DFT results

Crystal; Space group; System; Theory; Remark; Result; measured
Au₄BiSb₃; Pm3̄m; -; r2SCAN; -; "shear modulus G 20.5 GPa; modulus of elasticity 57.3 GPa; Poisson coefficient 0.39; crystal density 11.9 g/cc; bulk modulus under hydrostatic loading 90.0 GPa; universal anisotropic index 8.3"; -
Mg₄HgS₅; R3m; -; r2SCAN; -; "shear modulus G 19 GPa; modulus of elasticity 52 GPa"; -
Au2AgAl; P4/mmm; -; HISS; -; computed band gap E_g 0.00 eV; -
Y₃MgRh₈; R3m; -; r2SCAN; -; "ε_1 at 633 nm -14; imaginary part of the dielectric function at 633 nm 26"; -
SrZn₂As₂; P3̄m1; -; PBEsol; -; "crystal density 5.588 g/cc; mean nearest-neighbour (NN) spacing 2.641 angstrom; lattice constant a 4.191 angstrom; lattice parameter c 7.193 angstrom; average distance from the As site to its 4 nearest neighbors 2.539 angstrom"; a = 4.223, c = 7.268 Å (powder X-ray diffraction)
LaSbS₂Br₂; P2₁/c; -; r2SCAN + SOC; -; r2SCAN-calculated gap including spin-orbit effects 2.40 eV; -
KCoHfS₃; P2₁/m; -; r2SCAN; -; paramagnetic Curie–Weiss temperature -286 K; -
K2Mn3Cl8; R-3m; -; r2SCAN+U+rVV10 shifted to the HSE06 gap; -; "absorption threshold for vertical transitions at α = 1 μm⁻¹ 6.10 eV; computed absorption threshold measured from the band-gap energy 1.20 eV; absorption threshold for vertical transitions at α = 10 μm⁻¹ 6.67 eV; α_direct at λ = 589 nm 0.00 per μm; ideal solar conversion efficiency of a 0.5 micron thick PV cell without phonon-assisted absorption 0.0 %"; -
BaSrCaFeO₆; F4̄3m; -; r2SCAN; -; magnon bandwidth 25 meV; -
Fd-3m LaPt2(111) on Pa-3 MgSe2(100); -; -; r2SCAN+rVV10; this method failed a lab check: work of separation; interfacial work of separation 3.21 J/m^2; -
CuMg2InS4; I-42m; -; NEVPT2; -; "Co²⁺ ⁴T_1(F) absorption band energy 0.823 eV; ⁴T1(P) crystal-field transition energy of divalent cobalt 2.35 eV"; -
LiScPu₂S₄; P2/m; -; r2SCAN; -; ρ × λ (worst axis) 494 ×10⁻¹⁶ Ω m²; -
Y₂ZrO₅; Pnma; -; r2SCAN; -; "minimum zirconium–oxygen bond distance d_min 2.09 angstrom; minimum yttrium–oxygen bond distance d_min 2.31 angstrom"; -
SrPd₉As₂; I4₁/amd; -; r2SCAN; -; DOS(E_F) 0.45 per eV per atom; -
PbReF₆; R3̄m; -; r2SCAN; -; average electron effective mass 1.74 m₀; -
BaGe2O5; Cmce; at 600 K; r2SCAN; -; "lattice contribution to the thermal conductivity along a within one grain of size 100 nm 3.0 W/mK; lattice contribution to the thermal conductivity along b within one grain of size 100 nm 2.2 W/mK; κ_L along c in a single 100 nm grain 1.1 W/mK"; -
BaNi₂In; Cmcm; -; r2SCAN; -; site-projected magnetic moment of Ni 0.40 μ_B; -
NaTlTcBr6; P-31c; -; r2SCAN+rVV10; -; "Br quadrupolar coupling magnitude 250 MHz; highest Br NQR frequency 126 MHz"; -
Tl₃SbS₃; R3m; Cl(S) defect; r2SCAN+rVV10 with HSE06 band edges; -; "unpaired-spin count for q = +1 0.00; unpaired-spin count for q = 0 1; unpaired-spin count for q = -1 0.00"; -
C₁₀H₁₂AgAsF₆N₄; C2/c; -; r2SCAN+rVV10; -; "4d-projected electron count per Ag site in the occupied bands 9.8; band center ε_4d − E_VBM of occupied Ag states -2.36 eV; 2p-projected electron count per C site in the occupied bands 2.8; band center ε_2p − E_VBM of occupied C states -5.34 eV; 4s-projected electron count per As site in the occupied bands 0.6; band center ε_4s − E_VBM of occupied As states -12.18 eV"; -
Ga₃Al₂AsSb₄; Imm2; ε_[010] = +0.75%, uniaxial; PET-OMat-S (machine-learned potential); without LO-TO splitting; maximum zone-center phonon frequency (no LO-TO splitting) 331 cm-1; -
LiCoGaF₆; P4₂nm; -; r2SCAN+U shifted to the HSE06 gap; -; "refractive index n (λ → ∞) 1.48; electronic dielectric constant 2.19; RI at 589 nm 1.49; long-wavelength Δn 0.023; refractive-index anisotropy at 589 nm 0.023; V_d 87"; -
Ti3Ru; Pm-3n; -; HSE06; doubtful: it includes the strain energy of another functional's geometry; formation energy from the elements -0.27 eV atom⁻¹; -
C₄H₈Br₂N₄; P2₁/c; -; r2SCAN+rVV10; -; "energy above hull (E_hull) 334 meV atom⁻¹; cohesive energy E_c 4.05 eV atom⁻¹; crystal density 2.20 g/cc"; -
CaIrO₃(110) surface; Cmcm; thickness t = 12.1 Å; GAM; doubtful; work function φ 4.76 eV; -
P4/mmm FePt(101) on Cmc21 Si2N2O(110); -; -; r2SCAN+rVV10 with HSE06 band edges; this method failed a lab check: a barrier's change between two metals on one substrate; "electron barrier height 4.06 eV; hole barrier height 2.59 eV"; -
SbB₂O₄F; P3₂; -; r2SCAN; -; "per-axis rms displacement of Sb atoms from equilibrium at 0 K 0.034 angstrom; per-axis rms displacement of B atoms from equilibrium at 0 K 0.050 angstrom; per-axis rms displacement of O atoms from equilibrium at 0 K 0.053 angstrom; per-axis rms displacement of F atoms from equilibrium at 0 K 0.067 angstrom"; -
Ni₂Au₂Zn₃; C2/m; -; r2SCAN; -; "CIE L* 79; redness (a*) 0.00; b* 2; CIELAB chroma C* 2"; -
CaLa₃Mn₄O₁₀; Pc; -; r2SCAN+U; -; "maximum sphere-projected spin moment 4.01 μ_B; average spin splitting in the highest 1 eV of occupied states 0.009 eV; mean spin splitting ⟨ΔE_s⟩ of the empty bands (lowest 1 eV) 0.011 eV"; -
Bi₂PtO₆; P2₁/c; -; r2SCAN+rVV10; -; computed band gap E_g 0.56 eV; -
Sr₃Rh₄As₄; I4̄3m; -; r2SCAN; -; "ε_2 at 0.5 eV excluding the intraband (Drude) term 48; ε_2 at 0.75 eV excluding the intraband (Drude) term 24; ε_2 at 1 eV excluding the intraband (Drude) term 21; ε_2 at 1.25 eV excluding the intraband (Drude) term 18; ε_2 at 1.5 eV excluding the intraband (Drude) term 22; ε_2 at 2 eV excluding the intraband (Drude) term 14"; -
Ca₃P₆O₆N₈; P3̄; -; r2SCAN; -; "electronic dielectric constant 3.56; lattice contribution to the static dielectric constant 25.7; optical index n 1.89; birefringence 0.081; normal-incidence reflectivity from ε_∞ 0.094; electronic polarisability 29.0 Å³ per formula unit"; -